With r²SCAN+rVV10, we obtain for Fm-3m Pt(100) on P4/nbm BaAl2Te4(100) a d_min (film–substrate) of 2.40 angstrom and an interfacial dipole shift of 1.13 eV.
Calculations on holes in MgHg2CdSe4 (space group I-42m) with r²SCAN with spin–orbit coupling (remark: The undoped crystal's own electrons and holes change the coefficient by 10 μV/K or more up to 10¹⁸ per cm³ at 600 K and up to 10¹⁹ at 900 K, and the second set's often at heavier doping and lower temperature too. Those values, of which some even have their sign reversed, hang on the gap, and on giving electrons and holes the same relaxation time. r2SCAN usually makes a gap too narrow. HSE06 gives these bands a gap of 1.03 eV) yield a S (600 K, doping 1e+18 cm⁻³) of 604 μV K⁻¹, a S (600 K, doping 1e+19 cm⁻³) of 430 μV K⁻¹, a S (600 K, doping 1e+20 cm⁻³) of 242 μV K⁻¹ and a S (600 K, doping 1e+21 cm⁻³) of 104 μV K⁻¹.
With r2SCAN, we obtain for Nb₄C₂PS (space group P6̄m2, hexagonal) a mean Bader atomic volume of niobium of 12.1 Å3, a mean Bader atomic volume of carbon of 11.7 Å3, a mean Bader atomic volume of phosphorus of 18.8 Å3 and a mean Bader atomic volume of sulfur of 19.2 Å3.
Calculations on an YAs/GaSb(110) stack with r²SCAN with HSE06 band edges (remark: this method failed a lab check: a barrier's change between two contacts on one III–V crystal; this method failed a lab check: a barrier's change between two nitrides or other such compounds on Si or Ge) yield a Schottky barrier height for electrons of 0.427 eV and a Schottky barrier height for holes of 0.110 eV.
Calculations on NbFe₃Sr₃Si₂O₁₄ (space group P321, trigonal) with r²SCAN+U yield a one-dimensional rms displacement of Sr atoms at 298 K of 0.096 angstrom, a one-dimensional rms displacement of Fe atoms at 298 K of 0.087 angstrom, a one-dimensional rms displacement of Nb atoms at 298 K of 0.085 angstrom, a one-dimensional rms displacement of Si atoms at 298 K of 0.083 angstrom and a one-dimensional rms displacement of O atoms at 298 K of 0.113 angstrom.
With r²SCAN+U shifted to the HSE06 gap, we obtain for IrCrLaO₆ (space group P3̄1c, trigonal) a refractive index n (λ → ∞) of 2.75, an ion-clamped dielectric constant of 7.55, a 589 nm refractive index of 1.56, a long-wavelength birefringence of 0.402, a Δn(589 nm) of 0.961 and a threshold energy for direct absorption of 1 per micrometer of 1.61 eV.
With r2SCAN, we obtain for the PtSc–a-HfO₂ interface (remark: a learned potential made the glass) a Φm,vac (separated metal slab) of 3.16 eV and a W_sep (unrelaxed) of 3.08 J m-2.
With r²SCAN with spin–orbit coupling, we obtain for p-type conduction in 6H-TiBaO₃ a maximum PF/τ at 300 K of 7.8 ×10¹⁰ W/(m K² s), a maximum PF/τ at 600 K of 21 ×10¹⁰ W/(m K² s) and a maximum PF/τ at 900 K of 28 ×10¹⁰ W/(m K² s).
When Ru3Ba4O10 (Cmce) is measured, the ordered moment is 1 μB (for Ru, roughly, the largest, on the Ru at the trimers' ends). With r2SCAN, we obtain for Ru₃Ba₄O₁₀ (space group Cmce, orthorhombic) a largest sphere-integrated spin magnetisation of 1.08 Bohr magnetons and an energy of the lowest competing magnetic order relative to the lowest altermagnetic order of -72 meV per magnetic atom.
Calculations on CrGeTe3 (space group R-3) (at 300 K) with r²SCAN+rVV10 yield a median group velocity vg of the heat carriers in the most thermally resistive direction of 1.1 km/s and a median relaxation time τ of the heat carriers in the most thermally resistive direction of 74 ps.
With r²SCAN+rVV10, we obtain for C₁₂H₈CuN₄S₂ (space group C2/c, monoclinic) a ΔE_hull of 237 meV atom⁻¹, a cohesive energy of 5.15 eV atom⁻¹ and a crystallographic density Dx of 1.80 g/cm^3.
With r2SCAN, we obtain for CuPdHfSi₂ (space group I4̄m2, tetragonal) a volume per atom of 15 Å3/atom.
Calculations on NiCo₂Ta (space group I4̄m2, tetragonal) with HISS (remark: doubtful) yield a volume per atom of 13 Å3/atom.
Calculations on Cr₂FeBi₃O₁₂ (space group C2/c, monoclinic) with r²SCAN+U shifted to the HSE06 gap yield a threshold energy for direct absorption of 1 per micrometer of 2.84 eV, a calculated offset of the absorption onset above the band gap of 0.01 eV, a threshold energy for direct absorption of 10 per micrometer of 2.92 eV, a direct absorption coefficient at 589 nm of 0.00 per μm and an ideal solar cell efficiency for a 0.5 μm thick absorber with direct absorption only of 6.4 %.
With PBEsol, we obtain for AlPd₅ (space group Cmmm, orthorhombic) a heat of formation of -0.5 eV atom⁻¹.
With r2SCAN, we obtain for Sc2FeGeSi (space group C2/m) a closest Fe–Ge contact distance of 2.34 angstrom, a closest Fe–Si contact distance of 2.38 angstrom, a closest Sc–Ge contact distance of 2.77 angstrom and a closest Sc–Si contact distance of 2.77 angstrom.
With PET-MAD-S 1.6+D3(BJ) (machine-learned potential), we obtain for AlSbSiS (space group P3m1, trigonal) a Hill shear modulus of 22.23 GPa, a Hill-averaged Young's modulus of 54.64 GPa, a C11 of 107.9 GPa, a C12 of 27.30 GPa, a C13 of 11.23 GPa and a C33 of 35.57 GPa.
Calculations on Sc4Pd2Ag (space group R-3m) with r2SCAN yield a heat of formation of -0.5 eV atom⁻¹.
Calculations on Lu₂Si₂O₇ (space group P2₁/c, monoclinic) (300 K) with r2SCAN yield a frequency at which the normalised accumulated lattice thermal conductivity reaches 50% of 52 cm^-1 and a frequency at which the normalised accumulated lattice thermal conductivity reaches 90% of 142 cm^-1.
With r²SCAN with HSE06 band edges, we obtain for chalcopyrite GaAgS₂ (space group I4̄2d, tetragonal) a p-type doping limit above the VBM of -0.15 eV and an n-type Fermi-level limit below the conduction band edge of 0.61 eV.
With r2SCAN, we obtain for Pd₉Te₄ (space group P2₁/c, monoclinic) a worst-axis ρ0λ of 57.0 ×10⁻¹⁶ Ω m².
With r2SCAN, we obtain for Zn₃Ba₂ (space group Cmcm, orthorhombic) an avg. Bader charge (Ba) of 1.09 e and an avg. Bader charge (Zn) of -0.72 e.
With r²SCAN+rVV10, we obtain for Ba2TiS4 (space group I4/mmm) a per-atom electron population of the occupied Ba(5p) states of 6.0, a mean energy of the filled barium 5p states measured from the valence band edge of -12.12 eV, a per-atom electron population of the occupied Ti(3d) states of 2.6, a per-atom electron population of the occupied S(3p) states of 5.1 and a mean energy of the filled sulfur 3p states measured from the valence band edge of -2.06 eV.
Calculations on C₁₀H₈BCl₂N₂ (space group P1̄, triclinic) (at 4 GPa) with LDA (remark: doubtful: the gap is so narrow that the bands may be crossed or inverted) yield a calculated energy gap of 0.1 eV.